crystal	symmetry	system	method	result	experiment
Nb2Pd8In	C2/m	-	DFT-r2SCAN	E_above_hull 88 meV atom⁻¹; energy of cohesion 4.77 eV/atom; Fermi-level density of states 0.56 per eV per atom; unrenormalized Sommerfeld coefficient γ0 14.6 mJ/(mol K²); ρ 10.98 g/cm3	-
La4Ni4As2SbP	Imm2	-	PBEsol+DMFT	γ 13.42 mJ/(mol K²)	-
CsCl-type nickel beryllide (NiBe)	-	-	DFT-r2SCAN	S_vib(50 K) 1.0 J/(mol K); S_vib(100 K) 6.4 J/(mol K); S_vib(200 K) 21.4 J/(mol K); S_vib(298 K) 35.2 J/(mol K); S_vib(600 K) 65.4 J/(mol K); S_vib(1000 K) 89.8 J/(mol K)	-
BaSiO3	R-3m	element: Si	r²SCAN, harmonic, at constant volume	Cv (r2SCAN, harmonic, T = 298 K) 90.5 J/(mol K)	BaSiO3 (P212121): heat capacity 90 J/(mol K) (298 K, National Bureau of Standards tables value)
molybdenum diphosphide (MoP2)	C2/m	(001) in-plane biaxial strain of -3%	PBEsol+DMFT	γ 1.416 mJ/(mol K²)	-
Ga3BP4	Cm	-	PET-OMAD-S (machine-learned potential)	αV/3 (300 K) 4.271 ×10⁻⁶ K⁻¹; thermodynamic Grüneisen parameter γth at 300 K 0.613; heat capacity Cp at 300 K 166.24 J/(mol K); S at 298.15 K 186.56 J/(mol K)	-
CoNi14As	Amm2	-	DFT-r2SCAN	E_above_hull 53 meV atom⁻¹; energy of cohesion 4.54 eV/atom; Fermi-level density of states 1.07 per eV per atom; unrenormalized Sommerfeld coefficient γ0 40.5 mJ/(mol K²); ρ 9.24 g/cm3	-
SrWO4	P2/c	-	PET-OMAD-S (machine-learned potential)	lowest Γ-point phonon frequency excluding acoustic modes (imaginary reported as negative) 74.10 1/cm; αV/3 (300 K) 14.29 ×10⁻⁶ K⁻¹; thermodynamic Grüneisen parameter γth at 300 K 1.439; heat capacity Cp at 300 K 117.00 J/(mol K); S at 298.15 K 132.90 J/(mol K)	SrWO4 (I41/a): heat capacity 31.413 cal/(mol K) (298 K), standard entropy 134 J/(mol K) (298 K); SrWO4 (scheelite, I41/a): linear thermal expansion coefficient 10 10⁻⁶/K (single crystal, along b)
Co3In2S2	R-3m	-	DFT-r2SCAN	E_above_hull 74 meV atom⁻¹; energy of cohesion 3.88 eV/atom; Fermi-level density of states 0.07 per eV per atom; unrenormalized Sommerfeld coefficient γ0 1.12 mJ/(mol K²); ρ 7.03 g/cm3	Sommerfeld coefficient 42 mJ/(mol K²) (from the heat capacity, on a single crystal)
B2 PdIn	-	-	r²SCAN, harmonic	r2SCAN ratio of the top to the bottom of the first phonon gap (1 if gapless) 1; zero-point energy (r2SCAN) 19.2 meV atom⁻¹; vibrational entropy S_vib at 298 K (r2SCAN) 89.8 J/(mol K)	-
BaMgPdSn2	I-4m2	-	DFT-r2SCAN	E_above_hull 82 meV atom⁻¹; energy of cohesion 3.50 eV/atom; Fermi-level density of states 0.39 per eV per atom; unrenormalized Sommerfeld coefficient γ0 4.55 mJ/(mol K²); ρ 6.31 g/cm3; formation enthalpy with spin-orbit coupling -0.622 eV/atom	-
CuTiTe2	P2_1/m	-	DFT-r2SCAN	E_above_hull 25 meV atom⁻¹; energy of cohesion 3.87 eV/atom; Fermi-level density of states 0.19 per eV per atom; unrenormalized Sommerfeld coefficient γ0 1.80 mJ/(mol K²); ρ 6.48 g/cm3; formation enthalpy with spin-orbit coupling -0.586 eV/atom	-
CaNi2P4	Fddd	-	PBEsol+DMFT	γ 6.608 mJ/(mol K²)	-
Ba3Nb16O23	Cmmm	-	DFT-r2SCAN	isochoric molar heat capacity at 50 K 113 J/(mol K); isochoric molar heat capacity at 100 K 349 J/(mol K); isochoric molar heat capacity at 200 K 676 J/(mol K); isochoric molar heat capacity at 298 K 836 J/(mol K); isochoric molar heat capacity at 600 K 987 J/(mol K); isochoric molar heat capacity at 1000 K 1025 J/(mol K)	-
TaV2Ru	F-43m	-	DFT-r2SCAN	E_above_hull 64 meV atom⁻¹; energy of cohesion 6.19 eV/atom; Fermi-level density of states 0.55 per eV per atom; unrenormalized Sommerfeld coefficient γ0 5.16 mJ/(mol K²); ρ 10.95 g/cm3; formation enthalpy with spin-orbit coupling -0.292 eV/atom	-
CsYZnTe3	Cmcm	-	r²SCAN+rVV10	S_vib(50 K) 55.8 J/(mol K); S_vib(100 K) 128.4 J/(mol K); S_vib(200 K) 221.4 J/(mol K); S_vib(298 K) 279.0 J/(mol K); S_vib(600 K) 382.2 J/(mol K); S_vib(1000 K) 458.4 J/(mol K)	-